Crystal	Space group	expt.	Theory	Average static dielectric constant	Average polar optical phonon (POP) energy [meV]	Average phonon energy [meV]
Cu2AgPS4	No. 31	-	DFT (r2SCAN)	9.6	33	27
Cu2SiS3	No. 36	-	DFT (r2SCAN)	9.6	51	30
magnesium ditantalate	No. 136	static permittivity = 30.5 (powder, microwave dielectric measurement)	DFT (r2SCAN)	28.8	88	48
rhombohedral aluminium carbide	-	-	DFT (r2SCAN)	15.8	87	59